Calculations on a 2D sheet of Janus SnSSe in P3m1, no. 156 (layer count 1) with MACE-MPA-0+D3(BJ) (machine-learned potential) yield a cleaving energy of 0.36 J/m².

Calculations on Nb₂Pd₃Be₁₂Ga₂ in R3̄m, no. 166 with r²SCAN yield a crystallographic density Dx of 5.87 g/cm^3, an energy of cohesion of 4.26 eV atom⁻¹ and a D(EF) of 0.36 per eV per atom.

Calculations on CeCoSi₂ in Cmcm, no. 63 with GGA-PBEsol yield a minimum eigenvalue of the electron-phonon resistivity tensor ρe-ph at room temperature of 22.84 μΩ cm, a ratio of the resistivity along the least conductive direction to that along the most conductive of 3.52, a Ziman resistivity ρe-ph at T = 77 K of 4.49 μΩ cm, a temperature coefficient of resistivity (TCR) due to electron-phonon scattering at room temperature of 0.38 % per K, a Drude transport lifetime τtr at room temperature of 17.9 fs and a PBEsol plasma energy of 2.87 eV.

With r²SCAN, of the electrons alone, at long wavelengths, we obtain for Pb₂HgO₂F₂ in C2/m, no. 12 an index of refraction (n) of 2.050 and a refractive index anisotropy (Δn) of 0.171.

With GGA-PBE, we obtain for CsCl-type LiAg a volume per atom of 16.1 Å³ per atom. In experiments on it, the volume is 15.90 Å³/atom (diffraction).

Calculations on MgNi₄O₅ in P4/mmm, no. 123 with PBE+U yield a max. atomic spin moment ms of 1.790 μB.

With GGA-PBEsol, we obtain for Sc2CuHg in Fm-3m a crystallographic density Dx of 7.81 g/cm^3 and a D(EF) of 0.79 per eV per atom.

With r²SCAN, we obtain for Sc₂Fe₃Rh in R3̄m, no. 166 an E_form of -0.39 eV atom⁻¹.

With GGA-PBE, we obtain for CuSbF₇ in Imma, no. 74 a total magnetic moment per atom of 0.00 μ_B/atom.

Calculations on MgCd₃ in Imm2, no. 44 with r²SCAN yield a crystallographic density Dx of 7.06 g/cm^3, an energy of cohesion of 1.27 eV atom⁻¹ and a D(EF) of 0.30 per eV per atom.

With HSE06, we obtain for ZnHfF₆ in P312, no. 149 a calculated smallest valence-to-conduction band separation at the same k-point of 8.98 eV.

With r²SCAN, Reuss's bound at 300 K, we obtain for cubic NiP2 in Pa-3 a BR (300 K, r2SCAN) of 150.3 GPa.

With GGA-PBEsol, we obtain for B2 PdCa an E_form of -0.61 eV atom⁻¹.

With r²SCAN+U, we obtain for Fe3CrO6 in Cmc21 a crystallographic density Dx of 4.96 g/cm^3 and a signed distance to the hull of all other phases (positive above) of 43 meV atom⁻¹.

Calculations on Ca₂GaTaO₆ in P2₁/c, no. 14 with GGA-PBE yield a crystallographic density Dx of 6.00 g/cm^3, a signed distance to the hull of all other phases (positive above) of 7 meV atom⁻¹ and an energy of cohesion of 6.09 eV atom⁻¹.

Calculations on Li₂Ba₂BeSi₅O₁₄ in P2₁, no. 4 with r²SCAN yield a crystallographic density Dx of 3.71 g/cm^3, a signed distance to the hull of all other phases (positive above) of 30 meV atom⁻¹ and an energy of cohesion of 6.12 eV atom⁻¹.

Calculations on CuPt-ordered InGaAs2 in R3m with GGA-PBEsol yield a K0 of 60 GPa.

Calculations on gersdorffite-P213 (nickel arsenic sulfide) with r²SCAN (remark: the magnetic order is undecided) yield a total magnetic moment per atom of 0.13 μ_B/atom.

Calculations on MgZnSe₂ in R3m, no. 160 with PBE+D3 yield a volume per atom of 24.8 Å³ per atom.

Calculations on lutetium (Lu) in P6₃/mmc, no. 194 (-2% [0001] uniaxial strain) with PBE+SOC yield a calculated bandgap of 0.00 eV. As measured, unstrained Lu (P63/mmc) has a band gap of 0 eV (a metal, no gap).

Calculations on GeOCl₂ in Cmc2₁, no. 36 with r²SCAN yield an E_form of -1.33 eV atom⁻¹.

Calculations on Sm4MnFe3O12 in P21/c with HSE06 (remark: 4f moments left out) yield a highest magnetic moment on any atom of 3.96 μB, a magnetization of 0.00 T and an energy change from FM to the most stable non-FM ordering of -233 meV per magnetic atom.

With r²SCAN+rVV10, we obtain for NaAs₄O₆Cl in C2/m, no. 12 a crystallographic density Dx of 3.77 g/cm^3, a signed distance to the hull of all other phases (positive above) of 36 meV atom⁻¹ and an energy of cohesion of 4.06 eV atom⁻¹.

With r²SCAN, we obtain for cobalt dioxide (CoO₂) in I4/m, no. 87 (spin-restricted) a volume per atom of 10.4 Å³ per atom. Experiment gives CoO2 (Cm) a volume of 10.12 Å³/atom (diffraction).

Calculations on α-aluminum (+1% [110] uniaxial strain) with r²SCAN yield a λ of 0.380 and an electron mean free path λ (300 K) of 26.70 nm. As measured, unstrained Al (Fm-3m) has an electron–phonon coupling constant of 0.38 (by McMillan's formula).

Calculations on BaCaPt in Pnma, no. 62 with r²SCAN yield a crystallographic density Dx of 6.71 g/cm^3, a signed distance to the hull of all other phases (positive above) of 38 meV atom⁻¹, an energy of cohesion of 4.00 eV atom⁻¹ and a D(EF) of 0.32 per eV per atom.

With GGA-PBEsol, we obtain for MAX-phase Ta₂GaC a calculated bandgap of 0.00 eV.

Calculations on Pb₅Bi₂ in R3̄m, no. 166 with r²SCAN+rVV10 yield an E_form of 0.05 eV atom⁻¹.

With r²SCAN, we obtain for VMnSb in P4/nmm, no. 129 a volume per atom of 17.6 Å³ per atom.

With G₀W₀@r²SCAN (with r²SCAN's spin-orbit coupling added), we obtain for Li5BiSe4 in Immm a calculated direct QP gap (G₀W₀+SOC) of 2.32 eV and a lowest direct bandgap relative to the fundamental bandgap (one-shot GW with spin-orbit interaction) of 0.32 eV.

With r²SCAN, we obtain for the In(Au) defect in B20 AuBe (site fraction 1/16) (remark: doubtful) a substitution energy E_sub of 0.48 eV.

Calculations on RbCaIrH₆ in P6₃mc, no. 186 with r²SCAN yield a crystallographic density Dx of 4.30 g/cm^3, a signed distance to the hull of all other phases (positive above) of 19 meV atom⁻¹ and an energy of cohesion of 3.22 eV atom⁻¹.